First-principles data

Compound & Space group & Functional & Result & expt. \\
\hline
CsLiS & P4/nmm & r²SCAN+rVV10 & electron density of states mass 1.5 m_e; effective density of conduction states at 300 K 4.6e+19 per cm³; distance to the next conduction band 0.85 eV; hole mass 1.8 m_e; hole density of states mass 4.0 m_e; effective density of valence states at 300 K 2e+20 per cm³ & - \\
Cu$_{4}$MnSi$_{2}$S$_{7}$ & C2, no. 5 & r²SCAN & electron density of states mass 6.6 m_e; effective density of conduction states at 300 K 4.2e+20 per cm³; distance to the next conduction band of its spin 0.11 eV; hole mass 1.4 m_e; hole density of states mass 3.3 m_e; effective density of valence states at 300 K 1.5e+20 per cm³ & - \\
LiP$_{4}$N$_{7}$ & C2/c, no. 15 & r²SCAN & electron density of states mass 1.3 m_e; effective density of conduction states at 300 K 3.7e+19 per cm³; distance to the next conduction band 0.58 eV; hole mass 1.5 m_e; hole density of states mass 7.0 m_e; effective density of valence states at 300 K 4.7e+20 per cm³ & - \\
K$_{2}$NaPaSe$_{4}$ & P2/m, no. 10 & r²SCAN+rVV10 & electron density of states mass 14 m_e; effective density of conduction states at 300 K 1.4e+21 per cm³; distance to the next conduction band 0.02 eV; hole mass 2.4 m_e; hole density of states mass 3.4 m_e; effective density of valence states at 300 K 1.6e+20 per cm³ & - \\
Li$_{4}$PdP$_{2}$S$_{8}$ & P-1, no. 2 & r²SCAN & electron density of states mass 3.3 m_e; effective density of conduction states at 300 K 1.5e+20 per cm³; distance to the next conduction band 1.17 eV; hole mass 1.7 m_e; hole density of states mass 1.8 m_e; effective density of valence states at 300 K 5.9e+19 per cm³ & - \\
LiRhZrO$_{4}$ & Imma, no. 74 & r²SCAN & electron density of states mass 0.86 m_e; effective density of conduction states at 300 K 2e+19 per cm³; distance to the next conduction band 0.44 eV; hole mass 1.9 m_e; hole density of states mass 2.0 m_e; effective density of valence states at 300 K 7.1e+19 per cm³ & - \\
C$_{4}$H$_{12}$CuN$_{10}$O$_{2}$ & P2$_{1}$/c, no. 14 & r²SCAN+rVV10 & electron density of states mass 13 m_e; effective density of conduction states at 300 K 1.1e+21 per cm³; distance to the next conduction band of its spin 0.00 eV; distance to the conduction bottom of the other spin 2.01 eV; hole mass 8.8 m_e; hole mass within layers 5.9 m_e & - \\
C$_{6}$H$_{14}$Cl$_{4}$N$_{2}$Pd & P-1, no. 2 & r²SCAN+rVV10 & electron density of states mass 9.2 m_e; effective density of conduction states at 300 K 7e+20 per cm³; distance to the next conduction band 0.16 eV; hole mass 15 m_e; hole density of states mass 11 m_e; effective density of valence states at 300 K 9.7e+20 per cm³ & - \\
MnAgNa$_{2}$F$_{8}$ & No. 65 & r²SCAN+U & electron density of states mass 8.6 m_e; effective density of conduction states at 300 K 6.3e+20 per cm³; distance to the next conduction band of its spin 1.02 eV; hole mass 3.6 m_e; hole density of states mass 6.2 m_e; effective density of valence states at 300 K 3.8e+20 per cm³ & - \\
ordered Sr$_{1.5}$Ca$_{0.5}$Ge & Ibam, no. 72 & r²SCAN & electron density of states mass 0.81 m_e; effective density of conduction states at 300 K 1.8e+19 per cm³; distance to the next conduction band 0.00 eV; hole mass 0.70 m_e; hole density of states mass 0.76 m_e; effective density of valence states at 300 K 1.7e+19 per cm³ & - \\
BaSr$_{2}$MoN$_{4}$ & Pmn2$_{1}$, no. 31 & r²SCAN & electron density of states mass 1.8 m_e; effective density of conduction states at 300 K 5.9e+19 per cm³; distance to the next conduction band 0.13 eV; hole mass 2.5 m_e; hole density of states mass 3.4 m_e; effective density of valence states at 300 K 1.6e+20 per cm³ & - \\
C$_{19}$H$_{15}$NO$_{2}$ & P-1, no. 2 & r²SCAN+rVV10 & electron density of states mass 3.4 m_e; effective density of conduction states at 300 K 1.6e+20 per cm³; distance to the next conduction band 0.09 eV; hole mass 9.7 m_e; hole density of states mass 7.4 m_e; effective density of valence states at 300 K 5e+20 per cm³ & - \\
Eu7Cl2F12 & P-6 & r²SCAN & electron density of states mass 0.38 m_e; effective density of conduction states at 300 K 5.9e+18 per cm³; distance to the next conduction band of its spin 0.49 eV; distance to the conduction bottom of the other spin 0.49 eV; hole density of states mass 44 m_e; effective density of valence states at 300 K 7.3e+21 per cm³ & - \\
Li$_{4}$(OH)$_{3}$Br & P2$_{1}$/m, no. 11 & r²SCAN & electron density of states mass 0.55 m_e; effective density of conduction states at 300 K 1e+19 per cm³; distance to the next conduction band 1.48 eV; hole mass 9.2 m_e; hole density of states mass 8.3 m_e; effective density of valence states at 300 K 6e+20 per cm³ & - \\
K2RhTe3O12 & R-3m & r²SCAN & electron density of states mass 8.1 m_e; effective density of conduction states at 300 K 5.8e+20 per cm³; distance to the next conduction band of its spin 1.42 eV; hole mass 2.7 m_e; hole density of states mass 3.5 m_e; effective density of valence states at 300 K 1.6e+20 per cm³ & - \\
Y$_{2}$PaMoO$_{8}$ & Cmmm, no. 65 & r²SCAN & electron density of states mass 12 m_e; effective density of conduction states at 300 K 1e+21 per cm³; distance to the next conduction band of its spin 0.00 eV; hole mass 3.9 m_e; hole density of states mass 7.5 m_e; effective density of valence states at 300 K 5.1e+20 per cm³ & - \\
PbUBr6 & C2/c & r²SCAN+rVV10 & electron density of states mass 15 m_e; effective density of conduction states at 300 K 1.4e+21 per cm³; distance to the next conduction band of its spin 0.00 eV; distance to the conduction bottom of the other spin 0.86 eV; hole density of states mass 16 m_e; effective density of valence states at 300 K 1.6e+21 per cm³ & - \\
MnC2O4·3H2O & Pcca & r²SCAN+U+rVV10 & electron density of states mass 13 m_e; effective density of conduction states at 300 K 1.2e+21 per cm³; distance to the next conduction band of its spin 0.00 eV; hole density of states mass 22 m_e; effective density of valence states at 300 K 2.5e+21 per cm³; distance to the next valence band of its spin 0.00 eV & - \\
Bi3CoO6 & Cmc21 & r²SCAN+U & electron density of states mass 5.5 m_e; effective density of conduction states at 300 K 3.3e+20 per cm³; distance to the next conduction band of its spin 0.01 eV; hole mass 4.7 m_e; hole density of states mass 8.5 m_e; effective density of valence states at 300 K 6.2e+20 per cm³ & - \\
CaZn$_{2}$Sb$_{2}$ & P-3m1, no. 164 & r²SCAN+rVV10 & electron density of states mass 0.34 m_e; effective density of conduction states at 300 K 5.1e+18 per cm³; distance to the next conduction band 1.45 eV; hole mass 0.26 m_e; hole density of states mass 0.49 m_e; effective density of valence states at 300 K 8.5e+18 per cm³ & hole mass 0.58 m_e (powder, 300 K, density-of-states mass from Seebeck and Hall data) \\
BaSiB2Se6 & P1 & r²SCAN & electron density of states mass 0.78 m_e; effective density of conduction states at 300 K 1.7e+19 per cm³; distance to the next conduction band 0.32 eV; hole mass 1.6 m_e; hole density of states mass 5.1 m_e; effective density of valence states at 300 K 2.9e+20 per cm³ & - \\
LiLaW$_{2}$O$_{8}$ & P-1, no. 2 & r²SCAN & electron density of states mass 9.0 m_e; effective density of conduction states at 300 K 6.8e+20 per cm³; distance to the next conduction band 0.25 eV; hole mass 7.0 m_e; hole density of states mass 7.8 m_e; effective density of valence states at 300 K 5.5e+20 per cm³ & - \\
RbSn(SO$_{4}$)$_{2}$ & P-3, no. 147 & r²SCAN & electron density of states mass 1.0 m_e; effective density of conduction states at 300 K 2.6e+19 per cm³; distance to the next conduction band of its spin 3.96 eV; distance to the conduction bottom of the other spin 3.76 eV; hole mass 24 m_e; hole density of states mass 19 m_e & - \\
C$_{18}$H$_{12}$Br$_{2}$F$_{4}$N$_{2}$ & P-1, no. 2 & r²SCAN+rVV10 & electron density of states mass 4.7 m_e; effective density of conduction states at 300 K 2.5e+20 per cm³; distance to the next conduction band 0.46 eV; hole mass 2.9 m_e; hole density of states mass 5.4 m_e; effective density of valence states at 300 K 3.2e+20 per cm³ & - \\
V4O3F5 & Cm & r²SCAN+U & electron density of states mass 2.0 m_e; effective density of conduction states at 300 K 7.2e+19 per cm³; distance to the next conduction band of its spin 0.21 eV; distance to the conduction bottom of the other spin 1.67 eV; hole mass 2.8 m_e; hole density of states mass 4.2 m_e & - \\
P$_{4}$O$_{6}$S$_{4}$ & I-4c2, no. 120 & r²SCAN+rVV10 & electron density of states mass 1.5 m_e; effective density of conduction states at 300 K 4.6e+19 per cm³; distance to the next conduction band 0.00 eV; hole mass 2.3 m_e; hole density of states mass 3.3 m_e; effective density of valence states at 300 K 1.5e+20 per cm³ & - \\
RbAg$_{3}$ZrS$_{4}$ & P-43m, no. 215 & r²SCAN+rVV10 & electron density of states mass 0.35 m_e; effective density of conduction states at 300 K 5.1e+18 per cm³; distance to the next conduction band 1.28 eV; hole mass 0.94 m_e; hole density of states mass 2.3 m_e; effective density of valence states at 300 K 8.8e+19 per cm³ & - \\
C$_{9}$H$_{6}$O$_{7}$Sr & P-1, no. 2 & r²SCAN+rVV10 & electron density of states mass 7.7 m_e; effective density of conduction states at 300 K 5.4e+20 per cm³; distance to the next conduction band 0.11 eV; hole mass 5.0 m_e; hole density of states mass 5.8 m_e; effective density of valence states at 300 K 3.5e+20 per cm³ & - \\
Cs3Tm3PaS8 & R-3m & r²SCAN+rVV10 & electron density of states mass 0.57 m_e; effective density of conduction states at 300 K 1.1e+19 per cm³; distance to the next conduction band of its spin 0.29 eV; hole density of states mass 15 m_e; effective density of valence states at 300 K 1.5e+21 per cm³; distance to the next valence band of its spin 2.19 eV & - \\
alpha-As2Te3 & C2/m & r²SCAN+rVV10 & electron density of states mass 0.47 m_e; effective density of conduction states at 300 K 8.2e+18 per cm³; distance to the next conduction band 0.08 eV; hole mass 0.32 m_e; hole density of states mass 0.96 m_e; effective density of valence states at 300 K 2.4e+19 per cm³ & hole mass 0.5 m_e \\
ZnScGaO$_{4}$ & Imma, no. 74 & r²SCAN & electron density of states mass 0.31 m_e; effective density of conduction states at 300 K 4.4e+18 per cm³; distance to the next conduction band 1.52 eV; hole mass 2.0 m_e; hole density of states mass 3.9 m_e; effective density of valence states at 300 K 2e+20 per cm³ & - \\
C$_{19}$H$_{12}$ClF$_{3}$O$_{3}$ & P-1, no. 2 & r²SCAN+rVV10 & electron density of states mass 11 m_e; effective density of conduction states at 300 K 9.6e+20 per cm³; distance to the next conduction band 0.01 eV; hole mass 5.7 m_e; hole density of states mass 5.7 m_e; effective density of valence states at 300 K 3.4e+20 per cm³ & - \\